With SevenNet-l3i5+D3(BJ) (machine-learned potential), we obtain for rhombohedral ordered GaSe0.5S0.5 (space group R3m, No. 160) (uniaxial [1-100] strain of +1%) a V/N of 23 A^3/atom.
With PBEsol, we obtain for orthorhombic Pb3FeMn2 (space group Cmmm, No. 65) a V/N of 19 A^3/atom.
Calculations on CaZnGe (space group P-6m2) with r2SCAN yield a V/N of 22 A^3/atom.
Calculations on hexagonal vanadium monoselenide (VSe) (space group P6_3/mmc, No. 194) (uniaxial [0001] strain of +1%) with PBEsol (remark: not the ground state) yield a V/N of 17 A^3/atom. In experiments on unstrained VSe (P63/mmc), the volume is 16.59 Å³/atom (diffraction).
With r2SCAN, we obtain for Ac2AlRhO6 (space group Fm-3m) a V/N of 12 A^3/atom.
Calculations on trigonal Au2Pt2Mo (space group P-3m1, No. 164) with SevenNet-l3i5 (machine-learned potential) yield a V/N of 17 A^3/atom.
Calculations on trigonal Be2MgN2 (space group P-3m1, No. 164) with r2SCAN yield a V/N of 8 A^3/atom. In the lab, Be2MgN2 (P-3m1) shows a volume of 7.70 Å³/atom (diffraction).
Calculations on tetragonal BiPt2La2 (space group P4/mbm, No. 127) with r2SCAN+rVV10 yield a V/N of 25 A^3/atom.
With PBEsol, we obtain for orthorhombic Bi3Sn2Au6Sb (space group Amm2, No. 38) (uniaxial [001] strain of +1.6%) a V/N of 24 A^3/atom.
With OFR2, we obtain for 2H-barium nickelate (uniaxial [0001] strain of -1%) a V/N of 13 A^3/atom. Measurements on unstrained BaNiO3 (P63/mmc) find a volume of 13.20 Å³/atom (diffraction).
Calculations on tetragonal NiPt2Fe (space group I4/mmm, No. 139) with BLYP yield a V/N of 14 A^3/atom.
Calculations on cubic In2Pd (space group Fm-3m, No. 225) with SCAN+rVV10 yield a V/N of 21 A^3/atom.
With r2SCAN+U, we obtain for monoclinic CuSe3O9 (space group Cc, No. 9) a V/N of 16 A^3/atom.
With PET-OMat-S (machine-learned potential), we obtain for trigonal WHfSi2C4 (space group P3m1, No. 156) a V/N of 12 A^3/atom.
Calculations on tetragonal Ag2NaPSe4 (space group I-42m, No. 121) with r2SCAN+rVV10 yield a V/N of 25 A^3/atom.
Calculations on orthorhombic Tb2TeS2 (space group Immm, No. 71) with r2SCAN yield a V/N of 31 A^3/atom.
Calculations on tetragonal Nb4LaO6 (space group P4/mmm, No. 123) with r2SCAN yield a V/N of 13 A^3/atom.
Calculations on hexagonal ordered FrZn0.5Cd0.5As (space group P-6m2, No. 187) with PET-MAD-S 1.6 (machine-learned potential) yield a V/N of 34 A^3/atom.
With PET-OMAD-S (machine-learned potential), we obtain for trigonal BeSrAsH (space group P3m1, No. 156) a V/N of 16 A^3/atom.